DFT results

Crystal	Space group	Case	experiment	Functional	Remark	Result
Li2CoInO4	C2/m	-	-	HSE06 hybrid DFT	-	formation energy -1.7 eV per atom
Cu2BiSb	P-6m2	-2% biaxial strain in the (0001) plane	-	BLYP	-	density of states within about 0.2 eV of the Fermi level 0.454 states/eV per atom; mean Fermi velocity 7.690 10⁵ m/s; energy relative to the unstrained cell 5.488 meV/atom; mean in-plane stress, positive in tension -1.968 GPa
fluorite titania	Fm-3m	-	TiO2 (anatase, I41/amd): electron mass = 1 m_e (smallest effective mass, slightly oxygen-deficient)	revPBE	-	mean electron effective mass 0.74 electron masses
HfMoC	P3m1	-	-	revPBE	-	calculated band gap 0.0 eV
hafnium trisulphide (HfS3)	P21/m	2D form, 1 layer	-	PET-OMAD-S+D3(BJ) (machine-learned potential)	-	cleavage energy 0.6 J/m²
ferroelectric lithium metatantalate	-	-	density = 7.454 g/cm³ (trigonal, 298 K, X-ray density)	r2SCAN meta-GGA	-	density 7.45 g/cm³; energy above competing phases -38 meV/atom; cohesive energy 6.56 eV/atom
NiVO3	I4mm	-	-	r2SCAN meta-GGA	-	calculated band gap 1.0 eV
Co3ZnN	Pm-3m	-	-	r2SCAN meta-GGA	-	root-mean-square Fermi velocity 3.18 10⁵ m/s; excess of the majority spin's squared plasma frequency over the minority's 4.2 eV²
NaTl(IO3)2	R3	-	-	r2SCAN meta-GGA	-	density 5.48 g/cm³; energy above competing phases 18 meV/atom; cohesive energy 3.01 eV/atom
zinc-blende AlP	F-43m	-	density = 2.4 g/cm³ (cubic, 300 K), a = 5.467 Å	DFT (PBEsol)	-	density 2.355 g/cm³; mean distance to the nearest neighbour 2.368 Å; lattice constant a 5.468 Å; mean distance from the P site to its 4 nearest neighbours 2.368 Å
B2 ScAg	-	+3% uniaxial strain along [001]	unstrained ScAg (Pm-3m): volume = 19.86 Å³/atom (diffraction)	r2SCAN meta-GGA	-	volume 20 Å³ per atom
cadmium(II) hydroxide (Cd(OH)2)	P21	-	Cd(OH)2 (P-3m1): band gap = 4.45 eV (nanostructure, 40 nm, optical absorption)	rev-vdW-DF2	-	calculated band gap 1.8 eV
LiCaMn6O8	Fm-3m	-	-	r2SCAN meta-GGA	-	net magnetic moment 0.6 μB per atom
K5NaTe3	P-62m	-	-	SevenNet-0 (machine-learned potential)	-	lowest optical phonon at the zone centre (negative if imaginary) 28.33 cm⁻¹
BaPbHf2O6	P4/mmm	-	-	SCAN	doubtful: it includes the strain energy of another functional's geometry	formation energy -3.3 eV per atom
YAuGe	P63mc	-	-	DFT (PBEsol)	doubtful	density of states within about 0.2 eV of the Fermi level 0.148 states/eV per atom
BiSbSeTe2	R3m	2D form, 1 layer	-	DFT-LDA	-	cleavage energy 0.3 J/m²
wurtzite GaAs	P63mc	(11-20) surface, 8.0 Å film	bulk GaAs (F-43m): band gap = 1.43 eV (bulk)	HSE06@PBE	-	calculated smallest direct gap 2.177 eV
ScNiAs	F-43m	-	-	HSE06 hybrid DFT	-	calculated least direct gap 1.63 eV
KSnCl3	Pnma	-	-	G0W0 with the Bethe-Salpeter equation (from r2SCAN)	estimated for the indirect exciton, with the direct one at 4.60 eV	calculated optical gap by G0W0 and the Bethe-Salpeter equation 4.41 eV
AcMg2Pd2	I4/mmm	-	-	the learned potential PET-MAD, at its own relaxed structure and not DFT's	-	volume in a learned potential, at its own relaxed structure 22.58 Å³ per atom; formation energy in a learned potential, at its own relaxed structures -0.661 eV per atom; energy above rivals in a learned potential, at its own relaxed structures 18 meV per atom
LiNdTi2O6	Pmc21	-	-	DFT (PBEsol)	4f levels left out	calculated least direct gap 3.17 eV
TiAgAl	I4mm	-	-	DFT (PBEsol)	-	lowest optical phonon at the zone centre (negative if imaginary) 133.7 cm⁻¹; resistivity from phonons at 300 K (in the basal plane) 13.76 μΩ cm; resistivity from phonons at 300 K (along c) 17.24 μΩ cm; electron-phonon coupling constant λ 0.172; electrons' mean free path at 300 K 11.36 nm
In2GaN3	Cm	-	-	DFT (PBEsol)	-	density 6.727 g/cm³; mean distance to the nearest neighbour 2.026 Å; lattice constant a 5.900 Å; lattice constant b 10.23 Å; lattice constant c 5.916 Å; β of the conventional cell 109.3 °